{"formula": "Al2Cu3", "sg": "#166", "xc": "r²SCAN", "V/N [Å^3/atom]": 13.1}
{"formula": "Al2In2PAsSb2", "sg": "#42", "xc": "r²SCAN", "V/N [Å^3/atom]": 28.0}
{"formula": "Ga4B2As3Sb3", "sg": "#156", "xc": "N12", "V/N [Å^3/atom]": 22.3}
{"formula": "Ac2AuAs2O", "sg": "#12", "xc": "r²SCAN", "V/N [Å^3/atom]": 24.4}
{"formula": "HfGaAl2", "sg": "#69", "xc": "PBEsol", "V/N [Å^3/atom]": 16.8}
{"formula": "WCrSi4", "sg": "#12", "xc": "r²SCAN", "V/N [Å^3/atom]": 12.6}
{"formula": "BaScAgSe3", "sg": "#11", "case": "biaxial ε_∥ = -1.6%, (001) plane", "xc": "PBEsol", "V/N [Å^3/atom]": 24.5}
{"formula": "SrPrCuSe3", "sg": "Pnma", "xc": "r2SCAN+rVV10", "V/N [Å^3/atom]": 25.6}
{"formula": "Ti6MnBi2", "sg": "#189", "xc": "r²SCAN", "V/N [Å^3/atom]": 18.7}
{"formula": "Rb5KSOTe", "sg": "#99", "xc": "mBEEF", "V/N [Å^3/atom]": 46.2}
{"formula": "Co2Si-type Pd2Sn", "xc": "r²SCAN", "V/N [Å^3/atom]": 16.8}
{"formula": "Mn2TiSe4", "sg": "#8", "xc": "r²SCAN", "V/N [Å^3/atom]": 21.1}
{"formula": "HfSb", "sg": "#129", "xc": "r²SCAN", "V/N [Å^3/atom]": 23.2}
{"formula": "GaSeS (S fraction 0.25)", "sg": "#194", "case": "substitutionally disordered alloy", "xc": "r2SCAN+rVV10", "V/N [Å^3/atom]": 23.9}
{"formula": "NdCuGa3", "sg": "#107", "xc": "r²SCAN", "V/N [Å^3/atom]": 18.4, "lab value": "volume 18.39 Å³/atom (293 K, diffraction)"}
{"formula": "Tm6ReO12", "sg": "#148", "xc": "r²SCAN", "V/N [Å^3/atom]": 12.8, "lab value": "volume 13.15 Å³/atom (diffraction)"}